Simulation summary

r²SCAN gives ZnGaAsS in R3m, #160 a r2SCAN-BTE phonon thermal conductivity at 300 K, maximised over all directions of 20.43 W/(m K). HSE06 predicts that lithium silver scandium selenide (LiAgSc2Se4) in P2/m, #10 has a calculated band-gap energy of 1.86 eV. r²SCAN gives BaAgAlGaSn in C2, #5 a cell volume per atom of 25.1 Å³/atom. LDA predicts that indium aluminum phosphide (InAl2P3) in Imm2, #44 (on the lattice of InAl2As3) has a reciprocal of the direction-averaged inverse hole effective mass of 0.256 m_0. r²SCAN gives vanadium platinum nitride (V2PtN) in R-3m, #166 a real part of the relative permittivity at 633 nm of -3.7 and an imaginary relative permittivity (2nk) at 633 nm of 30. r²SCAN gives La2Pt4As3P in P-4m2 a plasma frequency ω_p of 3.79 eV, a root mean square (RMS) electron velocity on the Fermi surface of 6.45 ×10⁵ m/s, a ρ_0λ product of 23.0 ×10⁻¹⁶ Ω m², a minimum plasma frequency of 2.69 eV, a largest principal plasma frequency of 4.24 eV and a ρλ along the most favorable axis of 18.2 ×10⁻¹⁶ Ω m². r2SCAN+rVV10 gives barium lanthanum silver sulfide (BaLaAgS3) in Pnma, #62 an effective mass of electrons along the crystallographic b axis of 0.64 m_0, an a-axis electron effective mass of 1.3 m_0 and an effective mass of electrons along the crystallographic c axis of 2.5 m_0. r²SCAN gives Rb2BaPuO5 in Immm a calculated minimum direct band gap of 0.95 eV and a bandgap calculated with spin–orbit coupling (SOC) of 0.81 eV. r²SCAN gives CaMgAg4Al2 in R-3m a ρλ along the worst axis of 15.7 ×10⁻¹⁶ Ω m². r²SCAN predicts that CdSiN2 in I-42d, #122 has a hull distance of 23 meV/atom, a cohesive energy of the solid of 4.56 eV/atom and a crystal density of 5.95 g/cm³. r²SCAN predicts that BaCa2Pt intermetallic in Cmcm, #63 (remark: metallic, and in good metals electrons carry most of the heat) has a B/G ratio of 1.89, a compressional wave velocity of 2.78 km/s, a shear wave velocity of 1.55 km/s, a mean sound velocity v_m of 1.72 km/s, a Debye temperature θ_D of 156 K and a minimum lattice thermal conductivity κ_min of 0.30 W/(m K). r²SCAN gives ZrGeF6 in Fm-3m, #225 a shear modulus of 17.6 GPa, a Young's modulus E of 48.4 GPa, a Poisson ratio of 0.37, a crystal density of 3.00 g/cm³, a bulk modulus (K) of 64.0 GPa and a universal elastic anisotropy index of 8.7. r²SCAN predicts that BaIr2BP in I4mm, #107 has a cell volume per atom of 18.7 Å³/atom. r2SCAN+rVV10 predicts that potassium tantalum sulfide (K3TaS4) in Pnma, #62 has a bulk modulus K of 22 GPa. HSE06 predicts that lithium hexathiohypodiphosphate in P-3m1, #164 has a calculated minimum direct band gap of 3.76 eV and a bandgap calculated with spin–orbit coupling (SOC) of 3.72 eV. Experiment gives Li4P2S6 (trigonal P321) a band gap of 3.74 eV (powder, diffuse reflectance spectroscopy). strained cells' levels (r2SCAN, without spin-orbit coupling) gives Zn4GeO6 in I-42d, #122 (temperature: 300, bands: hse06, carriers: electrons, doping: 19) an electron DP constant of 3.5 eV.